Computed values

Compound	Symmetry	System	Functional	Remark	Result	lab value
Mg2SeTe	Cm	gallium replacing magnesium (site 4 of 4), site fraction 1/16	HSE06 hybrid DFT	-	calculated widest DOS gap near the Fermi level EF 1.560 eV; calculated HOMO-LUMO gap 0.487 eV; net μ_spin per cell 1 μB; maximum local spin moment 0.262 μB	-
cadmium zinc sulfide (Cd3ZnS4)	R3m	indium replacing zinc, site fraction 1/4	DFT (PBEsol)	-	calculated widest DOS gap near the Fermi level EF 0.814 eV; calculated HOMO-LUMO gap 0.000 eV	-
hafnium triselenide (HfSe3)	P21/m	-	HSE06 hybrid DFT	-	calculated widest DOS gap near the Fermi level EF 0.979 eV; calculated HOMO-LUMO gap 0.979 eV	band gap 1.02 eV
yttrium tantalum niobium oxide (Y2TaNbO8)	Cm	molybdenum replacing tantalum, site fraction 1/4	DSH	doubtful	calculated widest DOS gap near the Fermi level EF 3.808 eV	-
scandium sesquisulfide (Sc2S3)	C2/c	neutral scandium vacancy defect (site 2 of 2), 30-atom supercell	DD-RSH-CAM	doubtful: the moment doesn't fit the electron count, so bands are partly filled on this k-mesh	calculated widest DOS gap near the Fermi level EF 1.409 eV; calculated HOMO-LUMO gap 0.000 eV; net μ_spin per cell 1.997 μB; maximum local spin moment 0.416 μB	undoped Sc2S3 (Fddd): band gap 2.53 eV (powder, diffuse reflection spectroscopy)
cadmium mercury zinc telluride (CdHg3Zn2Te6)	Pm	selenium replacing tellurium (site 3 of 6), site fraction 1/12	HSE06 hybrid DFT	-	calculated widest DOS gap near the Fermi level EF 0.635 eV; calculated HOMO-LUMO gap 0.635 eV	-
Bi2O2Te	I4/mmm	Mg substituting for Bi, 1 in 10	r2SCAN meta-GGA	-	calculated widest DOS gap near the Fermi level EF 0.285 eV; calculated HOMO-LUMO gap 0.000 eV	-
cadmium selenide (CdSe)	Pmmn	-	evGW0@r²SCAN	-	calculated widest DOS gap near the Fermi level EF 1.462 eV; calculated HOMO-LUMO gap 1.462 eV	CdSe (hexagonal (α)): band gap 1.7 eV (direct)